{"formula": "hübnerite (WMnO4)", "xc": "rVV10", "site-resolved spin magnetic moment of Mn [μ_B]": 3.90, "measured": "ordered moment 4.5 μB (wolframite, monoclinic P2/c, for Mn, 9 K, neutron diffraction)"}